formula; symmetry; system; method; remark; volume per atom [A^3/atom]; measured
monoclinic Sr4RuPd; C2/c; -; r²SCAN; -; 33.1; -
tetragonal NaLaTiO4; P4/nmm; -; r²SCAN; -; 13.2; -
tetragonal Cs2KTbCl6; P4/mmm; P4/mmm configuration, 67% heteroatomic pairs; PET-OMat-S (machine-learned potential); -; 36.8; -
monoclinic K3AcBi2S6; C2/m; -; r²SCAN+rVV10; -; 28.1; -
trigonal WMoC; P-3m1; -; HSE06; -; 12.3; -
orthorhombic Sc5As4Te; Immm; -; r²SCAN+rVV10; -; 21.2; -
monoclinic InAl2P3; Cc; -; r²SCAN; -; 22.0; -
NiAl6; Cmcm; -; r²SCAN; -; 15.0; -
orthorhombic MgCuZn3O5; Imm2; -; LDA; -; 11.2; -
orthorhombic ordered PbSnS0.5Se1.5; Pmm2; -; r²SCAN; -; 28.0; -
TiNbNiAl5; P2; -; r²SCAN; -; 15.1; -
chalcopyrite silver gallium disulfide; I-42d; under biaxial strain of -3% in the (110) plane; PET-OMat-S (machine-learned potential); -; 21.4; unstrained AgGaS2 (I-42d): volume = 21.15 Å³/atom (diffraction)
hexagonal ordered Si0.5Ge0.5; P63mc; -; PBEsol; -; 21.2; -
trigonal Hf2TiSiC4; P3m1; -; PBEsol; -; 13.7; -
monoclinic dimolybdenum phosphide; P21/m; -; r²SCAN; -; 14.8; -
trigonal Tl2OsF6; P-3m1; -; r²SCAN; -; 16.5; -
triclinic SrW2O7; P1; -; r²SCAN; -; 14.3; -
Cu3AuZn6; P21/m; -; r²SCAN; -; 13.4; -
tetragonal SmBi2O4Cl; P4/mmm; -; r²SCAN; doubtful: the cell isn't fully relaxed; 17.1; volume = 16.90 Å³/atom (diffraction)
TaTiCo6; Cmmm; -; EAM (force field); -; 12.5; -
orthorhombic MgNi5As2; Immm; -; PBEsol; -; 13.0; -
orthorhombic HgCdAsBr; Pmma; -; r²SCAN+rVV10; -; 30.4; -
rhombohedral ordered Cd0.5Zn0.5Se0.5S0.5; R3m; -; r²SCAN; -; 24.0; -
NpS; Fm-3m; -; HSE06; -; 21.4; -
tetragonal Y2FeAuC; P4/mmm; -; r²SCAN; -; 18.6; -
triclinic C24H37AuCl4O10; P-1; -; r²SCAN+rVV10; -; 9.2; -
triclinic C11H12O5; P1; -; r²SCAN+rVV10; -; 8.5; volume = 9.26 Å³/atom (291 K, diffraction)
monoclinic Ti3V2N4; C2/m; under 8 GPa pressure; PBEsol; -; 9.5; -
orthorhombic Zn2BeO3; Imm2; -; HSE06; -; 10.0; -
monoclinic Mg2LaYNi4Ga4; C2/m; -; r²SCAN+rVV10; -; 17.1; -
trigonal Mn2Rh3Sb; P-3m1; -; r²SCAN; -; 15.0; -
rhombohedral Ba4PdPt3Si4; R3; -; r²SCAN; -; 24.9; -